DFT results

r²SCAN run on RbAl6Si2F27 (C2, #5) finished: atomic volume = 11 Å^3/atom
r2SCAN+D4 run on Na3TeF (Pm-3m, #221), at 6 GPa finished: atomic volume = 18 Å^3/atom
r2SCAN+rVV10 run on La5Si2Bi2 (Cmce) finished: atomic volume = 31 Å^3/atom
r2SCAN+rVV10 run on RbYbCl3 (P63/mmc) finished: atomic volume = 30 Å^3/atom
PET-MAD-S 1.6 (machine-learned potential) run on MgCdSe2 (I-42d) finished: atomic volume = 27 Å^3/atom
r²SCAN run on YScIn2N4 (R-3m, #166), at 5 GPa finished: atomic volume = 13 Å^3/atom
PBEsol run on O1-lithium titanium disulfide finished: atomic volume = 15 Å^3/atom [lab value: volume 16.03 Å³/atom (diffraction)]
HSE06 run on In2Al2PSb3 (Cm, #8) finished: atomic volume = 30 Å^3/atom